First-principles data

Calculations on Sr5CaMg (P4/mmm) with DFT (r2SCAN) yield a states at the Fermi level per eV per atom of its element (Sr 4d) of 0.66 and a states at the Fermi level per eV per atom of its element (Ca 3d) of 0.32. Calculations on Br4 I2 Rb2 S1 (C2/m, no. 12) with DFT (r2SCAN) (remark: doubtful) yield a mean electron mass of 0.31 m_e. Calculations on a neutral B-site vacancy in Pt₂Pd₄B (platinum palladium boride) (Fddd, no. 70) (28-atom cell, from the pure elements) with DFT (r2SCAN) yield a defect formation energy of 1.49 eV. With HSE06 with spin–orbit coupling, we obtain for NaCdSb (sodium cadmium antimonide) (Pnma, no. 62) a undoped conductivity over relaxation time (c, 300 K) of 0.00032 ×10¹⁸ per Ω m s, a undoped conductivity over relaxation time (c, 600 K) of 0.074 ×10¹⁸ per Ω m s and a undoped conductivity over relaxation time (c, 900 K) of 0.60 ×10¹⁸ per Ω m s. With DFT (LDA), we obtain for K2CaPbBr6 (R3) (remark: doubtful: it includes the strain energy of another functional's geometry) an energy of formation of -1.81 eV/atom. Calculations on Ti₃NbC (titanium niobium carbide) (C2/m, no. 12) with DFT (r2SCAN) yield an elastic constant (C11) of 250 GPa, an elastic constant (C12) of 113 GPa, an elastic constant (C13) of 118 GPa, an elastic constant (C22) of 248 GPa, an elastic constant (C23) of 106 GPa and an elastic constant (C33) of 213 GPa. Calculations on ReCoGe (rhenium cobalt germanide) (P-62m, no. 189) (on the lattice of MnCoGe) with PBEsol+DMFT yield a largest lasting moment of a d shell in the paramagnet of 0.260 μB, a largest instantaneous moment of a d shell of 1.401 μB and a mass enhancement of the quasiparticles of 1.276. With DFT (r2SCAN), we obtain for the Ti-Mn-Ir-Sn compound TiMnIrSn (F-43m, no. 216) a volume of 15.9 Å³/atom. With r2SCAN with spin–orbit coupling, we obtain for SnSe2 (I-42d) a r2SCAN gap with the coupling of 1.45 eV. When SnSe2 (phase not stated) is measured, the band gap is 1.0 eV (single crystal, indirect, forbidden transitions, optical absorption). With DFT (r2SCAN), we obtain for the (001) face of CuWO₄ (copper tungsten oxide) (P2₁/c, no. 14) (5.3 Å film) (remark: not the ground state) a surface electron affinity of 6.27 eV. Calculations on WTi3SSe7 (P3m1) (on the lattice of WMo3SSe7) with rVV10 yield a lowest optical phonon at the zone centre (negative if imaginary) of 12.63 cm⁻¹. Calculations on Mg₃AlB₈ (magnesium aluminum boride) (P6/mmm, no. 191) with DFT (PBEsol) yield a bulk modulus of 164 GPa. Calculations on CaS₂O₃·6H₂O (P-1, no. 2) with r2SCAN+rVV10 yield an electron mass (at 3° from [01−1]) of 0.52 m_e, an electron mass (at 9° from the normal to the bc plane) of 0.96 m_e and an electron mass (at 24° from b) of 1.3 m_e. Calculations on the Ca-Cu-Ga compound Ca₃Cu₈Ga (R3m, no. 160) with DFT (r2SCAN) yield a colour CIELAB (L*) of 82, a colour CIELAB (a*) of 2, a colour CIELAB (b*) of 5 and a colour CIELAB (C*) of 6. With r2SCAN+U+rVV10, we obtain for KV₂Br₆ (potassium vanadium bromide) (C2/m, no. 12) a bulk modulus of 20 GPa. Calculations on MgGeO₃ ilmenite (-1.5% biaxial strain in the (10-10) plane) with hybrid DFT (HSE06) yield a computed smallest direct gap of 6.248 eV, an energy relative to the unstrained cell of 5.058 meV/atom and a mean in-plane stress, positive in tension of -5.690 GPa. Measurements on unstrained MgGeO3 (Pbca) find an optical gap of 5.68 eV (polycrystal, 295 K, diffuse reflectance). With DFT (r2SCAN), we obtain for CsMoO2(PO4) (Fddd) a bulk over shear modulus of 1.89, a longitudinal sound speed of 4.54 km/s, a transverse sound speed of 2.53 km/s, a mean sound speed of 2.82 km/s, a Debye temperature of 334 K and a minimum lattice thermal conductivity of 0.85 W/(m K). Calculations on Ca₂AlF₇ (calcium aluminum fluoride) (Pnma, no. 62) with DFT (r2SCAN) yield a static permittivity of 6.6. Calculations on the CoCr₂O₄ (111)/hexagonal MoTe₂ (0001) heterojunction with r2SCAN+rVV10 with HSE06 band edges yield a valence offset (film less substrate) of -1.16 eV and a conduction offset (film less substrate) of 1.48 eV. With r2SCAN+rVV10, we obtain for Br1 I2 K5 O1 (Immm, no. 71) a volume of 34.8 Å³/atom. With DFT (r2SCAN), we obtain for the La-Y-Pd-Cu compound LaYPdCu (F-43m, no. 216) an electrons per atom (filled shells, Pd 4d) of 9.2, a band centre from the Fermi level (filled shells, Pd 4d) of -3.36 eV, an electrons per atom (filled shells, Cu 3d) of 9.7 and a band centre from the Fermi level (filled shells, Cu 3d) of -3.07 eV. With hybrid DFT (HSE06), we obtain for Sn3VSe3Te5 (P3m1) a computed band gap of 0.00 eV. Calculations on Ag2SnSeS2 (Cmc21) with HSE06 with spin–orbit coupling yield a undoped Seebeck coefficient (600 K) of -635 μV/K and a undoped Seebeck coefficient (900 K) of -419 μV/K. With r2SCAN with HSE06 band edges, we obtain for Al incorporated on the Be sublattice in As4 Be1 Ge2 Zn1 (I-4, no. 82) (in the growth that favours it most) a formation energy with Fermi level at valence band top (charge +1) of -0.17 eV and a formation energy with Fermi level at valence band top (charge 0) of 1.11 eV. With r2SCAN+U, we obtain for the (10-12) face of SrCaVF₆ (strontium calcium vanadium fluoride) (P-31c, no. 163) (terminated by 2 F over F) a moment within spheres of topmost atoms (V) of 2.22 μB. With r2SCAN+rVV10, we obtain for Sr₂Sn (100)/Rh₂O₃ (100) a work of separation of 2.38 J/m², a shortest distance across of 2.27 Å and an interface dipole of -2.24 eV. Calculations on electron carriers in La₃TaO₇ (lanthanum tantalum oxide) (P-1, no. 2) with HSE06 with spin–orbit coupling yield a Seebeck coefficient at 300 K (doping 1e+18 per cm³) of -635 μV/K, a Seebeck coefficient at 300 K (doping 1e+19 per cm³) of -436 μV/K, a Seebeck coefficient at 300 K (doping 1e+20 per cm³) of -240 μV/K and a Seebeck coefficient at 300 K (doping 1e+21 per cm³) of -66 μV/K. With DFT (r2SCAN), we obtain for the La-Ag compound La₅Ag (Cm, no. 8) an electrons per atom (filled shells, La 5d) of 2.3, a band centre from the Fermi level (filled shells, La 5d) of -0.93 eV, an electrons per atom (filled shells, La 4f) of 0.1, a band centre from the Fermi level (filled shells, La 4f) of -0.66 eV, an electrons per atom (filled shells, Ag 4d) of 9.7 and a band centre from the Fermi level (filled shells, Ag 4d) of -4.99 eV. Calculations on V3SiS6 (P63/mcm) with r2SCAN shifted to the HSE06 gap yield a computed onset above band gap of 0.08 eV, an onset of direct absorption at 10 per μm of 0.95 eV, a direct absorption at 589 nm of 34 per μm and an efficiency of an ideal solar cell 0.5 μm thick by direct absorption of 25.3 %. Calculations on the Sr-Zn compound Sr₂Zn₃ (Cmcm, no. 63) with DFT (r2SCAN) yield a shear modulus of 11.6 GPa, a Young's modulus of 30.9 GPa, a Poisson ratio of 0.33, a density of 4.45 g/cm³, a hydrostatic bulk modulus of 30.1 GPa and a universal anisotropy index of 0.88. With Vashishta (force field), we obtain for O2 Si1 (C222₁, no. 20) (+2.4% shear strain between [100] and [010]) an energy relative to the unstrained cell of 0.445 meV/atom and a shear stress of 0.435 GPa. With DFT (r2SCAN), we obtain for the La-Mg-In compound La₅MgIn₄ (P4/mmm, no. 123) a hydrostatic bulk modulus of 45.6 GPa.